Q: What does r2SCAN give for full-Heusler Pd₂MnGe?
A: The volume per atom is 14.8 Å3/atom.

In experiments on CdIn2S4 (Fd-3m), the volume is 22.48 Å³/atom (diffraction).
Task: estimate the PBE result for CdIn2S4 in Fd-3m.
Answer: volume per atom 23.8 Å3/atom

Q: What does r2SCAN+rVV10 give for hexagonal LaI₃ in P6₃/m, hexagonal?
A: The volume per atom is 39.6 Å3/atom.

In experiments on YNi2Si2 (I4/mmm), the volume is 14.97 Å³/atom (diffraction).
Q: What does MACE-MPA-0 (machine-learned potential) give for tetragonal YNi₂Si₂ in I4/mmm, tetragonal?
A: The volume per atom is 15.2 Å3/atom.

Measurements on CoF2 (P42/mnm) find a volume of 11.69 Å³/atom (diffraction).
Task: estimate the r2SCAN+U result for cubic CoF₂ in Pa3̄, cubic.
Answer: volume per atom 10.7 Å3/atom

Task: estimate the PBEsol result for hexagonal Ir₄GeSi in P6̄m2, hexagonal (P = 2.5 GPa).
Answer: volume per atom 13.8 Å3/atom

In experiments on Ca3Ge2P4 (P21/c), the volume is 22.60 Å³/atom (diffraction).
Task: estimate the r2SCAN result for monoclinic Ca₃Ge₂P₄ in P2₁/c, monoclinic.
Answer: volume per atom 22.7 Å3/atom

As measured, ZnSO4 (Pnma) has a volume of 11.48 Å³/atom (diffraction).
Task: estimate the PBEsol result for tetragonal ZnSO₄ in I4̄, tetragonal.
Answer: volume per atom 15.2 Å3/atom

As measured, RuAs2 (Pnnm) has a volume of 16.61 Å³/atom (diffraction).
Task: estimate the r2SCAN result for marcasite-type RuAs₂ in Pnnm, orthorhombic.
Answer: volume per atom 16.9 Å3/atom

Task: estimate the r2SCAN+rVV10 result for Zn2P2Se6 in P-1.
Answer: volume per atom 24.1 Å3/atom

Measurements on unstrained HfB2 (P6/mmm) find a volume of 9.90 Å³/atom (diffraction).
Q: What does PBEsol give for AlB2-type HfB₂ in P6/mmm, hexagonal (uniaxial strain ε = -2.4% along [0001])?
A: The volume per atom is 9.6 Å3/atom.

Task: estimate the MACE-MPA-0 (machine-learned potential) result for trigonal InGaAl₂N₄ in P3m1, trigonal (periodic 2/2 multilayer).
Answer: volume per atom 12.2 Å3/atom